Calculated properties

Ba3Y (P-6m2); DFT-PBEsol; lowest optical-branch frequency at the BZ center (negative for an imaginary mode) 25.17 cm⁻¹; ρab (phonon-limited, 300 K) 89.16 uOhm cm; c-axis electron-phonon resistivity at 300 K 141.6 uOhm cm; electron-phonon coupling constant λ 0.454; electronic mean free path ℓ at 300 K 2.859 nm
SiSSe (Ima2), -1% biaxial strain in the (010) plane; r2SCAN+D3(BJ); lowest optical-branch frequency at the BZ center (negative for an imaginary mode) 65.48 cm⁻¹
B1 SrO, ε_[111] = -2.4%, uniaxial; DFT-PBEsol; lowest optical-branch frequency at the BZ center (negative for an imaginary mode) 210.0 cm⁻¹; direction-averaged optical dielectric constant 3.895; direction-averaged n(0) 1.974; ne − no -0.011 [experiment: unstrained SrO (Fm-3m): electronic permittivity = 3.5, refractive index = 1.871 (at 589 nm)]
BaEu4Cd (#123), using the BaEu4Y cell parameters; PET-OMat-S (machine-learned potential); lowest optical-branch frequency at the BZ center (negative for an imaginary mode) 24.18 cm⁻¹
Ba2LaTaO6 (#148), ε_[1-100] = +2.4%, uniaxial; MACE-MPA-0 (machine-learned potential) (remark: doubtful: the cells may differ in a second way, such as a distortion that only some of them made, so their differences needn't come from the stated change); lowest optical-branch frequency at the BZ center (negative for an imaginary mode) 64.92 cm⁻¹
TiTaMnIr (F-43m); DFT-r2SCAN; lowest optical-branch frequency at the BZ center (negative for an imaginary mode) 161.1 cm⁻¹
NiNO2F6 (#65), pressurized to 1.5 GPa; r2SCAN+D3(BJ); lowest optical-branch frequency at the BZ center (negative for an imaginary mode) 26.36 cm⁻¹
Sr3Al2As3P (#5), [100] axis strained by +2.4%, remaining dimensions unchanged; DFT-r2SCAN; lowest optical-branch frequency at the BZ center (negative for an imaginary mode) 56.82 cm⁻¹
Cd4Zn2Se5Te (#156); DFT-PBEsol; lowest optical-branch frequency at the BZ center (negative for an imaginary mode) 21.51 cm⁻¹
TiV2Mn3 (#123); PET-OMat-S (machine-learned potential); lowest optical-branch frequency at the BZ center (negative for an imaginary mode) 116.9 cm⁻¹
VNi2Si2 (#139); DFT-PBEsol; lowest optical-branch frequency at the BZ center (negative for an imaginary mode) 158.6 cm⁻¹
Nb2GaC MAX phase, (10-10) biaxial strain, ε = +1.6%; DFT-r2SCAN; lowest optical-branch frequency at the BZ center (negative for an imaginary mode) 78.34 cm⁻¹
SnGe (#53), [010] axis strained by +2%, remaining dimensions unchanged; GFN1-xTB (tight binding); lowest optical-branch frequency at the BZ center (negative for an imaginary mode) 14.73 cm⁻¹
Cs3RbS2 (#115), pressurized to 0.5 GPa; DFT-HSE06; lowest optical-branch frequency at the BZ center (negative for an imaginary mode) 37.72 cm⁻¹
GaAl3As4 (#38); DFT-r2SCAN; lowest optical-branch frequency at the BZ center (negative for an imaginary mode) 69.90 cm⁻¹; directionally averaged lattice thermal conductivity κL at 300 K 46.97 W/(m·K); lattice thermal conductivity (κxx + κyy + κzz)/3 at 300 K with one isotope per element 47.61 W/(m·K)
HfTi2S6 (#148), using the HfZr2S6 cell parameters; HSE06+D3; lowest optical-branch frequency at the BZ center (negative for an imaginary mode) 67.34 cm⁻¹